Q: What does r2SCAN+U give for orthorhombic HfW2O5 (hafnium tungsten oxide) in Cmcm?
A: The crystallographic density Dx is 9.52 g/cc and the energy relative to competing phases is 300 meV atom⁻¹.

Q: What does r2SCAN+U+rVV10 give for LaVF7 in P-1?
A: The crystallographic density Dx is 5.11 g/cc and the energy relative to competing phases is 8 meV atom⁻¹.

Q: What does r2SCAN+rVV10 give for monoclinic TlCuPaSe4 (thallium copper protactinium selenide) in P2_1/m?
A: The DOS(EF) is 0.13 per eV per atom.

Q: What does DFT-r2SCAN give for trigonal N2SeTh2 in P-3m1?
A: The lowest q = 0 optical phonon frequency ν_opt (minus sign if imaginary) is 97.69 cm^-1, the direction-averaged optical dielectric constant is 7.386 and the zero-frequency electronic refractive index (directional average) is 2.718.

Task: estimate the DFT-r2SCAN result for trigonal CaNbO6Sb in P-31c.
Answer: square root of the per-axis mean-square displacement (MSD) of Ca at 298 K 0.091 angstrom, square root of the per-axis mean-square displacement (MSD) of Nb at 298 K 0.083 angstrom, square root of the per-axis mean-square displacement (MSD) of Sb at 298 K 0.072 angstrom and square root of the per-axis mean-square displacement (MSD) of O at 298 K 0.089 angstrom

Q: What does r2SCAN shifted to the HSE06 gap give for orthorhombic La2Mg3P6Si in Pnma?
A: The index of refraction along a at a wavelength of 589 nm is 3.83, the RI at 589 nm (along b) is 3.50 and the c-axis refractive index at 589 nm is 3.63.

Q: What does r2SCAN+rVV10 give for triclinic Gd6IrI10 (gadolinium iridium iodide) in P-1?
A: The cell volume per atom is 37.6 Å^3/atom.

Q: What does DFT-r2SCAN give for AuIn3Sb2Te2 in P-4m2 (on the lattice of AgIn3Sb2Te2) (remark: without LO-TO splitting)?
A: The highest phonon wavenumber at q = 0 (without LO–TO splitting) is 178 cm^-1.

Q: What does phonons at Γ and the response to a field (r2SCAN+rVV10) give for orthorhombic InNOZn in Pca2_1?
A: The static permittivity entered in the AMSET transport calculation is 12.1 and the effective polar-mode energy Epo is 67 meV.

Task: estimate the DFT-r2SCAN result for Lu7Ni2Te2 in Imm2.
Answer: net spin moment 0.04 Bohr magnetons per atom

Task: estimate the DFT-r2SCAN result for tetragonal Ga2SnTe (gallium tin telluride) in I-42d.
Answer: bulk modulus B 44 GPa

Q: What does r2SCAN+rVV10 with HSE06 band edges give for a Mo0.75W0.25S2/PtS2 heterobilayer (remark: this method failed a lab check: barrier for holes)?
A: The valence-band offset (PtS2 minus Mo0.75W0.25S2) is -0.742 eV.

Task: estimate the r2SCAN with HSE06 band edges result for the hydrogen interstitial (H_i) in triclinic HfNa2O7Si2 in P-1 (at the allowed chemical potentials that minimize its formation energy).
Answer: energy of formation for net charge +1 with the electron chemical potential at the VBM -2.27 eV, energy of formation for net charge 0 with the electron chemical potential at the VBM 3.03 eV and energy of formation for net charge -1 with the electron chemical potential at the VBM 6.40 eV

Task: estimate the DFT-r2SCAN result for V3IrPt2 in P4/mmm.
Answer: normalized volume derivative of the magnetic moment, (V/M)(dM/dV) 6.19 and hydrostatic bulk modulus 232 GPa

Q: What does DFT-r2SCAN give for cubic Rb2MnCl6 (rubidium manganese chloride) in Fm-3m?
A: The calculated band-gap energy is 1.47 eV.

Task: estimate the HSE06 + spin-orbit coupling result for conduction electrons in rhombohedral tricalcium silicate.
Answer: largest ratio of power factor to scattering time at 300 K 2.9 ×10¹⁰ W/(m K² s), largest ratio of power factor to scattering time at 600 K 7.9 ×10¹⁰ W/(m K² s) and largest ratio of power factor to scattering time at 900 K 14 ×10¹⁰ W/(m K² s)

Task: estimate the DFT-r2SCAN result for orthorhombic SrTi2O5 (strontium titanium oxide) in Cmcm.
Answer: cell volume per atom 12.2 Å^3/atom
Experimentally, SrTi2O5 (Cmm2) has a volume of 24.65 Å³/atom (diffraction).

Task: estimate the r2SCAN+rVV10 result for rhombohedral MgCdTe2 (magnesium cadmium telluride) in R3m.
Answer: average linear thermal expansion coefficient at 1000 K 5.4 ×10⁻⁶ K⁻¹ and average linear thermal expansion coefficient at 1300 K 5.5 ×10⁻⁶ K⁻¹

Q: What does DFT-r2SCAN give for hexagonal PSi3Zr5 in P6_3/mcm (remark: metallic, and in good metals electrons carry most of the heat)?
A: The bulk/shear modulus ratio is 1.47, the longitudinal elastic wave velocity (vl) is 6.75 km s⁻¹, the transverse sound velocity is 4.03 km s⁻¹, the average speed of sound is 4.46 km s⁻¹, the Debye temperature TD is 504 K and the κL,min is 1.2 W/m·K.

Task: estimate the r2SCAN+U result for LiNbO3-type LiO3U.
Answer: crystallographic density Dx 7.60 g/cc and energy relative to competing phases -34 meV atom⁻¹

Task: estimate the r2SCAN+rVV10 result for R-3c GaF3(0001) on P3121 AlPO4(0001).
Answer: closest atomic contact across the interface 1.76 angstrom

Task: estimate the r2SCAN+rVV10 shifted to the HSE06 gap result for monoclinic C13H11N3O2 in Cc.
Answer: n∞ 2.12, electronic dielectric constant 4.51, 589 nm refractive index 2.96, double refraction at long wavelengths 0.899, birefringence Δn at 589 nm 2.140 and energy at which direct absorption first reaches 1 per micrometre 2.19 eV

Task: estimate the DFT-r2SCAN result for hexagonal Mg-Zn-Al compound MgZnAl in P-62m.
Answer: hyperbolic bandwidth 0.00 eV and ⟨ε2^inter⟩ (800–2500 nm) 55

Task: estimate the DFT-r2SCAN result for rhombohedral AuCuSbTe in R-3m.
Answer: imaginary part of the interband dielectric function at 3 eV 4.2 and imaginary part of the interband dielectric function at 5 eV 7.2